Simulation summary

TiPd5Si (P4/mmm); r2SCAN; incompressibility 190 GPa
CH8AsN3O4 (P2_1/c), at 4 GPa; r2SCAN+D3(BJ)-ATM; atomic volume 8.0 Å3/atom; vs measured: CH8AsN3O4 (P21/c) at ambient pressure: volume 9.58 Å³/atom (295 K, diffraction)
Sr2AuAsO6 (C2/m); LAK; calculated bandgap 2.16 eV
Cu2V2O7 (C2/m); r2SCAN shifted to the HSE06 gap; n (λ = 589 nm, E at 14° to a) 1.96; index of refraction at 589 nm for light polarized 38° from the c-axis 2.33; refractive index n along [010] at λ = 589 nm 2.36; vs measured: Cu2V2O7 (β, C2/c): refractive index 2.055 (at 589 nm)
4H-SiC, point defect Ti_i; DD-RSH-CAM; spectral width of the emission at T = 300 K (h⁺ capture, initial q = +1) 0.42 eV
AgCuS (Pnma), point defect Cl_S, under the most favorable growth conditions for the defect; r2SCAN with HSE06 band edges; E_form at the VBM (q = +1) 0.70 eV; E_form at the VBM (q = 0) 1.69 eV; E_form at the VBM (q = -1) 2.45 eV
Ba3GaAlGe2 (Imm2); r2SCAN; unscreened free-electron (Drude) plasma energy 2.06 eV; lowest of the three principal unscreened plasma energies 0.64 eV; lowest-energy plasmon 0.62 eV; width Δ(ħω) of the transparency band above the plasmon 0.00 eV; solar absorptance αs (opaque) 58 %; luminous transmittance of a 10 nm thick film 31 %
Ba2Sr6Ni (Fm-3m); r2SCAN; bulk modulus (K) 11.8 GPa
GaB2NSb2 (P3m1); PET-OMAD-S (machine-learned potential); minimum optical phonon frequency ω_min at the Γ point (imaginary modes negative) 61.07 1/cm
lonsdaleite Si; r2SCAN; distance to the convex hull 13 meV per atom; cohesion energy 4.65 eV atom⁻¹; ρ_calc 2.31 g/cm^3; vs measured: Si (Fd-3m): cohesive energy 109 kcal/mol (298 K); Si (diamond, Fd-3m): density 2.329 g/cm³ (300 K)
BiAuSeS (R3m); r2SCAN+rVV10; distance to the convex hull 126 meV per atom; cohesion energy 3.21 eV atom⁻¹; ρ_calc 7.21 g/cm^3; formation enthalpy with spin-orbit coupling -0.088 eV atom⁻¹
FrLaO2 (P63/mmc), on the lattice of FrYO2; HSE06; calculated Eg (direct) 4.071 eV
ScNiPtIn (F-43m); r2SCAN; imaginary dielectric function ε2 (interband only) at 0.5 eV 100; imaginary dielectric function ε2 (interband only) at 0.75 eV 55; imaginary dielectric function ε2 (interband only) at 1 eV 21; imaginary dielectric function ε2 (interband only) at 1.25 eV 23; imaginary dielectric function ε2 (interband only) at 1.5 eV 16; imaginary dielectric function ε2 (interband only) at 2 eV 11
CsAg2Sc3Se6 (C2/m); r2SCAN+rVV10; calculated bandgap 1.29 eV
TeI4 (P-1), point defect V_I (q = 0) (site 4 of 4), 30-atom supercell; B3LYP (remark: doubtful); calculated largest eigenvalue gap in the neighborhood of the Fermi level 1.347 eV; calculated ε(lowest unoccupied) − ε(highest occupied) 1.347 eV
Ba2CaV2O8 (R-3m), same cell size and shape as Ba2SrV2O8; HSE06; calculated Eg (direct) 5.609 eV
Ca6Cu3Ge5 (Cm); r2SCAN; ΔEf -0.57 eV atom⁻¹
In2SnO5 (Cmcm), interstitial H, in the growth that favours it most; r2SCAN with HSE06 band edges; defect formation energy with EF halfway between the VBM and CBM -0.84 eV
β-As2Te3; r2SCAN+D4; atomic volume 28.3 Å3/atom; vs measured: As2Te3 (C2/m): volume 28.45 Å³/atom (diffraction)
YSc4Cu5 (P4/mmm); r2SCAN; Y 4d PDOS at EF (states/eV/Y atom) 0.72; Sc 3d PDOS at EF (states/eV/Sc atom) 0.73; Cu 3d PDOS at EF (states/eV/Cu atom) 0.094
Cu2PS4 (I-42m), +2.4% (001) biaxial strain, out-of-plane dimension fixed; PBEsol; minimum optical phonon frequency ω_min at the Γ point (imaginary modes negative) 90.07 1/cm
Ba2IrAl2 (R-3m); r2SCAN; ΔEf -0.52 eV atom⁻¹
ordered K0.8Na0.2F (R-3m); HSE06; calculated smallest direct band-gap energy Eg,dir 8.19 eV; bandgap calculated with spin–orbit coupling (SOC) 8.19 eV
amorphous Al0.5Zr0.5O1.5N0.17 on 4H-SiC; r2SCAN with hybrid band edges (remark: a learned potential made the glass); valence-edge offset (barrier for holes from the semiconductor into the insulator) 1.819 eV